First-principles data

Within Boltzmann equation in PET-MAD, on a structure that the potential relaxed and DFT didn't, LaLuB<sub>2</sub>O<sub>6</sub> in P-1 (temperature: 300) is found to have a ratio of coherences' conductivity κ<sub>C</sub> to total lattice thermal conductivity at room temperature (Boltzmann equation, machine-learned force field) of 60.28 %, a 4-phonon scattering normalised by total scattering for heat-transporting modes at room temperature (phonon Boltzmann equation, MLFF) of 14.3 %, a Λ at κ<sub>cum</sub>/κ<sub>L</sub> = 0.5 (MLP-based phonon BTE, 300 K) of 1.5 nm, a lattice thermal conductivity along the a axis at room temperature from the Boltzmann transport equation with a machine learning interatomic potential of 0.95 W/m·K, a lattice thermal conductivity along the b axis at room temperature from the Boltzmann transport equation with a machine-learning potential of 0.81 W/m·K and a lattice thermal conductivity along the c axis at room temperature (BTE, MLIP) of 1.02 W/m·K.
Within Boltzmann equation in PET-MAD, on a structure that the potential relaxed and DFT didn't, Li<sub>2</sub>BaBe<sub>4</sub>As<sub>4</sub> in I4/mmm (temperature: 300) is found to have a ratio of coherences' conductivity κ<sub>C</sub> to total lattice thermal conductivity at room temperature (Boltzmann equation, machine-learned force field) of 5.19 %, a 4-phonon scattering normalised by total scattering for heat-transporting modes at room temperature (phonon Boltzmann equation, MLFF) of 10.5 %, a Λ at κ<sub>cum</sub>/κ<sub>L</sub> = 0.5 (MLP-based phonon BTE, 300 K) of 12.3 nm, a lattice thermal conductivity along the a axis at room temperature from the Boltzmann transport equation with a machine learning interatomic potential of 6.24 W/m·K, a lattice thermal conductivity along the b axis at room temperature from the Boltzmann transport equation with a machine-learning potential of 6.24 W/m·K and a lattice thermal conductivity along the c axis at room temperature (BTE, MLIP) of 2.82 W/m·K.
Experimentally, Mg2SiO4 (Pnma) has a thermal conductivity of 3.3 W/(m K) (forsterite, ceramic) and a thermal conductivity of 5.06 W/(m K) (forsterite). Within Boltzmann equation in PET-MAD, on a structure that the potential relaxed and DFT didn't, Mg<sub>2</sub>SiO<sub>4</sub> in Pnma (temperature: 300) is found to have a ratio of coherences' conductivity κ<sub>C</sub> to total lattice thermal conductivity at room temperature (Boltzmann equation, machine-learned force field) of 5.02 %, a 4-phonon scattering normalised by total scattering for heat-transporting modes at room temperature (phonon Boltzmann equation, MLFF) of 3.7 %, a Λ at κ<sub>cum</sub>/κ<sub>L</sub> = 0.5 (MLP-based phonon BTE, 300 K) of 27.2 nm, a lattice thermal conductivity along the a axis at room temperature from the Boltzmann transport equation with a machine learning interatomic potential of 12.59 W/m·K, a lattice thermal conductivity along the b axis at room temperature from the Boltzmann transport equation with a machine-learning potential of 5.93 W/m·K and a lattice thermal conductivity along the c axis at room temperature (BTE, MLIP) of 11.20 W/m·K.
Ca<sub>2</sub>ZnSb<sub>2</sub> in Cmc2<sub>1</sub> (temperature: 300) was studied in Boltzmann equation in PET-MAD, on a structure that the potential relaxed and DFT didn't, where its ratio of coherences' conductivity κ<sub>C</sub> to total lattice thermal conductivity at room temperature (Boltzmann equation, machine-learned force field) equals 16.90 %, its 4-phonon scattering normalised by total scattering for heat-transporting modes at room temperature (phonon Boltzmann equation, MLFF) equals 16.1 %, its Λ at κ<sub>cum</sub>/κ<sub>L</sub> = 0.5 (MLP-based phonon BTE, 300 K) equals 7.1 nm, its lattice thermal conductivity along the a axis at room temperature from the Boltzmann transport equation with a machine learning interatomic potential equals 1.35 W/m·K, its lattice thermal conductivity along the b axis at room temperature from the Boltzmann transport equation with a machine-learning potential equals 0.71 W/m·K and its lattice thermal conductivity along the c axis at room temperature (BTE, MLIP) equals 1.02 W/m·K.
As measured, CaZn2P2 (P-3m1) has a thermal conductivity of 3.3 W/(m K) (295 K, experimental lattice thermal conductivity). Within Boltzmann equation in PET-MAD, on a structure that the potential relaxed and DFT didn't, CaZn<sub>2</sub>P<sub>2</sub> in P-3m1 (temperature: 300) is found to have a ratio of coherences' conductivity κ<sub>C</sub> to total lattice thermal conductivity at room temperature (Boltzmann equation, machine-learned force field) of 1.87 %, a 4-phonon scattering normalised by total scattering for heat-transporting modes at room temperature (phonon Boltzmann equation, MLFF) of 7.4 %, a Λ at κ<sub>cum</sub>/κ<sub>L</sub> = 0.5 (MLP-based phonon BTE, 300 K) of 40.7 nm, a lattice thermal conductivity along the a axis at room temperature from the Boltzmann transport equation with a machine learning interatomic potential of 7.23 W/m·K, a lattice thermal conductivity along the b axis at room temperature from the Boltzmann transport equation with a machine-learning potential of 7.23 W/m·K and a lattice thermal conductivity along the c axis at room temperature (BTE, MLIP) of 5.28 W/m·K.
Rb<sub>3</sub>Se<sub>2</sub>S in P-62m (temperature: 300) was studied in Boltzmann equation in PET-MAD, on a structure that the potential relaxed and DFT didn't, where its ratio of coherences' conductivity κ<sub>C</sub> to total lattice thermal conductivity at room temperature (Boltzmann equation, machine-learned force field) equals 14.00 %, its 4-phonon scattering normalised by total scattering for heat-transporting modes at room temperature (phonon Boltzmann equation, MLFF) equals 10.0 %, its Λ at κ<sub>cum</sub>/κ<sub>L</sub> = 0.5 (MLP-based phonon BTE, 300 K) equals 11.3 nm, its lattice thermal conductivity along the a axis at room temperature from the Boltzmann transport equation with a machine learning interatomic potential equals 0.86 W/m·K, its lattice thermal conductivity along the b axis at room temperature from the Boltzmann transport equation with a machine-learning potential equals 0.86 W/m·K and its lattice thermal conductivity along the c axis at room temperature (BTE, MLIP) equals 0.81 W/m·K.
Within Boltzmann equation in PET-MAD, on a structure that the potential relaxed and DFT didn't, CsRbHfMoN<sub>4</sub> in P2<sub>1</sub>3 (temperature: 300) is found to have a ratio of coherences' conductivity κ<sub>C</sub> to total lattice thermal conductivity at room temperature (Boltzmann equation, machine-learned force field) of 56.09 %, a 4-phonon scattering normalised by total scattering for heat-transporting modes at room temperature (phonon Boltzmann equation, MLFF) of 20.9 %, a Λ at κ<sub>cum</sub>/κ<sub>L</sub> = 0.5 (MLP-based phonon BTE, 300 K) of 3.3 nm, a lattice thermal conductivity along the a axis at room temperature from the Boltzmann transport equation with a machine learning interatomic potential of 0.90 W/m·K, a lattice thermal conductivity along the b axis at room temperature from the Boltzmann transport equation with a machine-learning potential of 0.90 W/m·K and a lattice thermal conductivity along the c axis at room temperature (BTE, MLIP) of 0.90 W/m·K.
K<sub>2</sub>ZnV<sub>2</sub>O<sub>7</sub> in P-42<sub>1</sub>m (temperature: 300) was studied in Boltzmann equation in PET-MAD, on a structure that the potential relaxed and DFT didn't, where its ratio of coherences' conductivity κ<sub>C</sub> to total lattice thermal conductivity at room temperature (Boltzmann equation, machine-learned force field) equals 44.10 %, its 4-phonon scattering normalised by total scattering for heat-transporting modes at room temperature (phonon Boltzmann equation, MLFF) equals 18.9 %, its Λ at κ<sub>cum</sub>/κ<sub>L</sub> = 0.5 (MLP-based phonon BTE, 300 K) equals 4.6 nm, its lattice thermal conductivity along the a axis at room temperature from the Boltzmann transport equation with a machine learning interatomic potential equals 1.00 W/m·K, its lattice thermal conductivity along the b axis at room temperature from the Boltzmann transport equation with a machine-learning potential equals 1.00 W/m·K and its lattice thermal conductivity along the c axis at room temperature (BTE, MLIP) equals 0.56 W/m·K.
Within Boltzmann equation in PET-MAD, on a structure that the potential relaxed and DFT didn't, Zn4BiSb7 in P21 (temperature: 300) is found to have a ratio of coherences' conductivity κ<sub>C</sub> to total lattice thermal conductivity at room temperature (Boltzmann equation, machine-learned force field) of 1.51 %, a 4-phonon scattering normalised by total scattering for heat-transporting modes at room temperature (phonon Boltzmann equation, MLFF) of 8.9 %, a Λ at κ<sub>cum</sub>/κ<sub>L</sub> = 0.5 (MLP-based phonon BTE, 300 K) of 157.7 nm, a lattice thermal conductivity along the a axis at room temperature from the Boltzmann transport equation with a machine learning interatomic potential of 4.78 W/m·K, a lattice thermal conductivity along the b axis at room temperature from the Boltzmann transport equation with a machine-learning potential of 3.51 W/m·K and a lattice thermal conductivity along the c axis at room temperature (BTE, MLIP) of 4.75 W/m·K.